First-principles data

We ran r²SCAN+U on orthorhombic La2CrO5 (Pnma) and found that its m*h,b is 0.90 m_0.
We ran r2SCAN on monoclinic CuZn4 (Cm) and found that its occupation n_3d per Cu atom is 9.8, its occupied Cu 3d band centre relative to EF is -3.39 eV, its occupation n_3d per Zn atom is 10 and its occupied Zn 3d band centre relative to EF is -7.70 eV.
We ran r2SCAN on monoclinic Pd3SnSb2 (P2_1/m) and found that its unscreened Drude plasma frequency ħω_p is 4.72 eV, its minimum principal-axis bare plasma energy ħω_p,min is 3.60 eV, its lowest plasmon excitation energy is 14.70 eV, its Q_LSP (−ε′/ε″) at 633 nm is 0.49, its fraction of incident sunlight absorbed by an opaque specimen is 34 % and its T_lum (film thickness 10 nm) is 25 %.
In the lab, Cs2K2B10O17 (C2/c) shows a volume of 13.21 Å³/atom (diffraction). When monoclinic Cs2K2B10O17 (C2/c) is calculated with r2SCAN, the cell volume per atom is 13 Å3/atom.
When a monoclinic TiS3 (001)/cubic Sc2O3 (110) stack is calculated with r²SCAN+rVV10 with HSE06 band edges, the valence band offset Ev(TiS3) − Ev(Sc2O3) is 0.493 eV and the conduction band offset Ec(TiS3) − Ec(Sc2O3) is -4.11 eV.
When the (10-10) surface of Ta2Ni3Ge (P63/mmc) (4.2 Å film) is calculated with HSE06, the calculated band-gap energy is 0.0 eV.
When orthorhombic Sr2ZnBiSb (Cmc2_1) is calculated with r²SCAN+rVV10, the mean onsite force constant of the strontium atoms is 65 N/m, the mean onsite force constant of the zinc atoms is 54 N/m, the mean onsite force constant of the bismuth atoms is 81 N/m and the mean onsite force constant of the antimony atoms is 89 N/m.
We ran r2SCAN on Ba3Pb2(BO3)3Br (C2221) and found that its stiffness matrix element C44 is 26.1 GPa, its stiffness matrix element C55 is 29.5 GPa and its stiffness matrix element C66 is 23.4 GPa.
We ran GFN1-xTB (tight binding) on orthorhombic ordered W0.5Mo0.5S2 (Amm2) (remark: doubtful: it relaxed to a cell whose proportions differ from the given one's by over 8%) and found that its cell volume per atom is 17 Å3/atom.
We ran HSE06 with spin–orbit coupling on electrons in Ca2As (I4/mmm) and found that its Seebeck coefficient α for a doping density of 1e+18/cm³ at 600 K is -201 uV/K, its Seebeck coefficient α for a doping density of 1e+19/cm³ at 600 K is -302 uV/K, its Seebeck coefficient α for a doping density of 1e+20/cm³ at 600 K is -203 uV/K and its Seebeck coefficient α for a doping density of 1e+21/cm³ at 600 K is -58 uV/K.
We ran the study of adsorption in HSE06 (starting from r²SCAN+rVV10's structures) on the (10-14) surface plane of rhombohedral MgTiN2 (R-3m) (slab: large) and found that its HSE06 adsorption energy of CO is -0.23 eV.
We ran r²SCAN+rVV10 on Tl2InGaBr4 (P2/m) and found that its occupation n_4s per Ga atom is 1.9, its normalized first moment of the occupied Ga 4s projected density of states about the VBM is -3.90 eV, its occupation n_4p per Ga atom is 0.9, its occupation n_4p per Br atom is 5.3 and its normalized first moment of the occupied Br 4p projected density of states about the VBM is -3.00 eV.
We ran DD-RSH-CAM on Ti on Zn's site in zinc-blende ZnSe (F-43m) and found that its spectral width of the emission at T = 300 K (h⁺ capture, initial q = 0) is 0.33 eV.
We ran HSE06+D3(BJ) on a sheet of SnTeS4 (Pmn21) (2 layers) and found that its surface electron affinity χ is 4.9 eV.
We ran HSE06 on cubic PdCu4Bi (F-43m) and found that its heat of formation is -0.1 eV atom⁻¹.
When triclinic C6H6N2O5 (P-1) is calculated with r²SCAN+rVV10 shifted to the HSE06 gap, the n(589 nm) at 42° from c is 1.47, the principal refractive index at 589 nm (35° from b) is 1.86 and the index of refraction at 29° to the a-axis for a wavelength of 589 nm is 1.93.